First-principles data

crystal	symmetry	case	theory	result	observed
Fm-3m BaO(100) on Pnma Sb2S3(100)	-	-	r²SCAN+rVV10	ideal work of separation 0.344 J m⁻²; shortest interatomic distance across the interface 3.38 Å; interfacial dipole -0.963 eV	-
orthorhombic RbNdMo2O8	Pbcn, #60	Nd on the Rb site (NdRb), in the growth that favours it most	r²SCAN with HSE06 band edges	energy of defect formation with the Fermi level at the gap centre -1.09 eV	-
tetragonal Ba3Sc2H2O5	I4/mmm, #139	-	r²SCAN	convex hull distance ΔE_hull 0.0 meV per atom; cohesive energy E_c 5.55 eV per atom; mass density 4.97 g/cm3	-
ordered W0.5Mo0.5S1.5Se0.5	-	As-for-S substitution (AsS) (site 2 of 3) in a sheet, 16.7% As	LDA	theoretical width of the largest electronic gap close to E_F 1.394 eV; theoretical energy gap between occupied and unoccupied states 0.000 eV	-
rhombohedral GeSb2Se4	R3m, #160	(11-20) facet	r²SCAN+rVV10	surface formation energy 0.47 J m⁻²	-
hexagonal V3Se4	P6_3/m, #176	-	r²SCAN	volume per atom 21.4 Å^3/atom	V3Se4 (C2/m): volume 18.24 Å³/atom (diffraction)
BaCu8Mg2V6O26	Pm	-	r²SCAN+U	convex hull distance ΔE_hull 14 meV per atom; mass density 4.44 g/cm3	-
α-tin monoxide	-	-	optB88-vdW	volume per atom 18.3 Å^3/atom	volume 17.46 Å³/atom (diffraction)
Fm-3m KF(100) on I-42d ZnCN2(110)	-	-	r²SCAN+rVV10	ideal work of separation 0.328 J m⁻²; shortest interatomic distance across the interface 1.97 Å; interfacial dipole -0.893 eV	-
hexagonal Ti2AgPdGa2	P-6m2, #187	-	r²SCAN	volume per atom 15.7 Å^3/atom	-
LiY2CrO6	P21/c	-	r²SCAN+U	electron effective mass along the b axis 1.8 m_e; effective mass of electrons along the crystallographic c axis 6.2 m_e; electron effective mass perpendicular to the bc plane 24 m_e	-
rhombohedral Ba2LaSbO6	R-3, #148	electrons	HSE06 with spin–orbit coupling	largest ratio of power factor to scattering time at 300 K 10 ×10¹⁰ W/(m K² s); largest ratio of power factor to scattering time at 600 K 29 ×10¹⁰ W/(m K² s); largest ratio of power factor to scattering time at 900 K 50 ×10¹⁰ W/(m K² s)	-